r2SCAN+D4+SOC predicts that LiCu2PSe4 (I-42m) has a formation energy of -0.4 eV per atom.

r2SCAN+rVV10 predicts that C10H28Cl4N4O4 (No. 2) has a formation energy of -0.3 eV per atom.

r2SCAN+rVV10 predicts that Ba6PdSb2N (P21/c) has an average volume per atom of 37 Å³/atom.

DFT (r2SCAN) gives Hf2ScSrN4 (No. 166) a net magnetic moment μ of 0.0 μ_B/atom.

DFT (r2SCAN) gives CoLaSi3 (No. 107) an average volume per atom of 17 Å³/atom.

DFT (r2SCAN) predicts that rubidium indium diphosphate (No. 14) (temperature: 300 K) has a κL ∥ b (within one 100 nm grain) of 0.75 W/mK.

G0W0@r2SCAN predicts that scheelite-type calcium molybdenum oxide (No. 88) (structure from r2SCAN relaxation) has a theoretical band gap Eg of 5.7 eV. Measurements on it find a band gap of 3.79 eV (tetragonal scheelite, powder, UV-vis diffuse reflectance).

DFT (r2SCAN) predicts that ZnAuCa2 (No. 11) has an orbital-resolved DOS at EF for Ca 3d (eV⁻¹ per Ca atom) of 0.61, an orbital-resolved DOS at EF for Au 5d (eV⁻¹ per Au atom) of 0.048 and an orbital-resolved DOS at EF for Zn 3d (eV⁻¹ per Zn atom) of 0.005.

DFT (PBEsol) predicts that scandium orthotantalate (No. 88) has a ⟨ε∞⟩ of 5.492, a long-wavelength index of refraction (isotropic average) of 2.344 and an extraordinary minus ordinary refractive index of -0.112.

DFT (r2SCAN) gives IrBiSe (No. 198) a 4p orbital population per Se atom (occupied states) of 4.4 and a centre of gravity of the occupied Se 4p states with respect to the top of the valence band of -3.93 eV.

MS-PBEl predicts that a (10-10)-oriented surface of TiTl2LiCl6 (No. 164) (5.9 Å thick film) has a surface ionization energy of 4.5 eV.

DFT (r2SCAN) predicts that a (10-11)-oriented surface of IrBa2O6 (No. 186) (Ba termination above 3 O) has an E_vac − EF of 4.6 eV.